Calculated properties

Calculations on tetragonal Ga4AuRu2 (space group I4/mmm) with GGA-PBEsol yield an average volume per atom of 15.6 Å^3/atom.

Calculations on orthorhombic ordered BaSe0.25S0.5Te0.25 (space group Pmmm) (+1.5% uniaxial strain parallel to [001]) with r2SCAN+D3(BJ)-ATM yield an average volume per atom of 36.6 Å^3/atom.

Calculations on Li2TlF5 (space group Cmcm) with r²SCAN yield an average volume per atom of 13.4 Å^3/atom.

Experiment gives NbNdO4 (C2/c) a volume of 13.22 Å³/atom (diffraction). With r²SCAN, we obtain for M-NbNdO4 an average volume per atom of 13.4 Å^3/atom.